Calculated properties

When YSc2Cu2 (space group Cmcm) is calculated with r²SCAN, the reflectance (450 nm) is 39 %, the reflectance (550 nm) is 47 %, the reflectance (633 nm) is 49 % and the reflectance (650 nm) is 51 %.
We ran r²SCAN+rVV10 on Nb2PdSe2S4 (space group C2/m) (T = 300 K) and found that its median speed (heat carriers along the worst direction) is 1.3 km/s and its median lifetime (heat carriers along the worst direction) is 76 ps.
When YNiAuZn (space group R3m) is calculated with HISS (remark: without LO-TO splitting), the highest zone-center phonon is 203 cm-1.
We ran r²SCAN+rVV10 on Au2SiS3 (space group Cmc21) and found that its electron effective mass is 0.47 m_e.
We ran r²SCAN+U on K2LiNiCl6 (space group R-3m) and found that its field gradient Vzz (Li) is 0.01 ×10²¹ V/m².
We ran r²SCAN+rVV10 on Ag2MgSbSe4 (space group I-4) and found that its log moment slope with log volume is 7.72 and its hydrostatic bulk modulus is 49.1 GPa.
We ran r²SCAN on V4Ru5Ga (space group P4/mmm) and found that its interband ε2 (0.5 eV) is 73, its interband ε2 (0.75 eV) is 44, its interband ε2 (1 eV) is 30, its interband ε2 (1.25 eV) is 29, its interband ε2 (1.5 eV) is 39 and its interband ε2 (2 eV) is 38.
We ran r²SCAN+rVV10 on a neutral vacant Rb site in RbPb2Br5 (space group I4/mcm) (supercell of 32 atoms) and found that its calculated widest gap near the Fermi level is 3.364 eV and its calculated gap between filled and empty levels is 0.000 eV. When undoped RbPb2Br5 (tetragonal layered, I4/mcm) is measured, the optical gap is 3.51 eV (powder, optical absorption spectroscopy).
When Ca4SbBr5 (space group I41/amd) is calculated with r²SCAN+rVV10 (remark: without LO-TO splitting), the highest zone-center phonon is 250 cm-1.
We ran r²SCAN+rVV10 on AgOs2F12 (space group P-1) and found that its field gradient Vzz (Ag) is -10.0 ×10²¹ V/m² and its field gradient's asymmetry (Ag) is 0.29.
When SrRu4Sn6 (space group I-42m) is calculated with r²SCAN, the calculated band gap is 0.00 eV.
When the (0 0 1) facet of Cs4Li2MgHfAs4 (space group I-42m) is calculated with band alignment in G0W0 (on r²SCAN's bands), the surface ionisation energy by G0W0 is 2.20 eV and the surface electron affinity by G0W0 at the most stable face is 0.12 eV.
When BaYCuTe2Se (space group Cmc21) is calculated with r²SCAN, the formation energy is -1.60 eV/atom.
We ran r²SCAN on Cd3ZnO4 (space group P-43m) and found that its gap slope with pressure is -0.4 meV/GPa, its calculated gap slope with log volume is 0.05 eV, its calculated least direct gap slope with log volume is 0.05 eV and its hydrostatic bulk modulus is 117 GPa.
We ran GGA-PBEsol on Hf3RuC2N2 (space group R-3m) and found that its volume is 11.1 Å³/atom.
When BiInSe3 (space group R3m) is calculated with r²SCAN+rVV10 and r²SCAN, the strongest Raman line is 80 cm-1, the strongest Raman line percent of area is 43, the strongest Raman line efficiency is 23000 ×10⁻⁹ per cm per sr, the total Raman efficiency is 53000 ×10⁻⁹ per cm per sr and the mean electronic permittivity is 12.02.
When Rh4InSe8 (space group F-43m) is calculated with GGA-PBEsol, the density of states within about 0.4 eV of the Fermi level is 0.540 states/eV per atom, the shear modulus (Hill average) is 11.35 GPa, the Young's modulus (Hill average) is 32.06 GPa, the elastic constant C11 is 73.31 GPa, the elastic constant C12 is 54.91 GPa and the elastic constant C44 is 13.05 GPa.
We ran r²SCAN+rVV10 on BaAu2SiSe3S (space group P1) and found that its shear modulus is 11.2 GPa, its Young's modulus is 30.3 GPa, its Poisson ratio is 0.36, its density is 6.55 g/cm³, its hydrostatic bulk modulus is 33.1 GPa and its universal anisotropy index is 2.3.
When Y4AuCSb (space group Cmcm) is calculated with r²SCAN, the states at the Fermi level is 0.30 per eV per atom.
We ran r²SCAN on Co3PdNi2 (space group P4/mmm) and found that its density of states within about 0.2 eV of the Fermi level is 0.748 states/eV per atom, its spin polarisation near the Fermi level is -61.66 % and its largest spin moment on one atom is 2.065 μB.
When FrOsF6 (space group R-3) is calculated with r²SCAN, the energy above hull is 0.0 meV/atom, the density is 5.85 g/cm³ and the formation energy with spin-orbit coupling is -2.411 eV/atom.
When Ti2PtN (space group R-3m) is calculated with PET-OMat-S (machine-learned potential) (remark: without LO-TO splitting), the highest zone-center phonon is 615 cm-1.
We ran r²SCAN on CTi2 (space group P-3m1) (lattice parameters set to CV2 values) and found that its mean distance to the nearest neighbour is 2.025 Å and its mean distance from the Ti site to its 3 nearest neighbours is 2.025 Å.
We ran r²SCAN on AcGaO3 (space group Pm-3m) and found that its magnetic moment is 0.00 μB/atom.
We ran r²SCAN shifted to the HSE06 gap on Li2HfTiRh2Ge2 (space group P-4m2) and found that its refractive index at long wavelengths is 4.00, its electronic permittivity is 16.0, its refractive index at 589 nm is 5.11, its birefringence at long wavelengths is 0.012, its birefringence at 589 nm is 0.113 and its onset of direct absorption at 1 per μm is 2.21 eV.
When RuI2Br (space group Ama2) is calculated with r²SCAN+rVV10, the electrons per atom (filled shells, Ru 4d) is 7.0, the band centre from the Fermi level (filled shells, Ru 4d) is -2.32 eV, the electrons per atom (filled shells, I 5p) is 5.0, the band centre from the Fermi level (filled shells, I 5p) is -2.91 eV, the electrons per atom (filled shells, Br 4p) is 5.3 and the band centre from the Fermi level (filled shells, Br 4p) is -3.35 eV.
We ran r²SCAN on Ag7TaS6 (space group Pc) and found that its electron effective mass is 0.31 m_e.
When n-type conduction in KAs4O6(N3) (space group P6/mmm) is calculated with HSE06 with spin–orbit coupling, the highest power factor over relaxation time (with a coefficient of at least 100 microvolt per K, 300 K) is 3.2 ×10¹⁰ W/(m K² s).
We ran r²SCAN on ScOsB2 (space group Pnma) and found that its nearest neighbours (B–B) is 1.75 Å, its nearest neighbours (Os–B) is 2.17 Å and its nearest neighbours (Sc–B) is 2.48 Å.
When Cs2AgMnS4 (space group Fddd) is calculated with r²SCAN+rVV10, the formation energy is -0.89 eV/atom.
When Li2BaCl4 (space group I-42d) is calculated with r²SCAN+rVV10, the hole mass (in the ab plane) is 11 m_e and the hole mass (along c) is 3.4 m_e.
We ran r²SCAN on BPSe4 (space group I-4) and found that its bulk modulus is 32 GPa.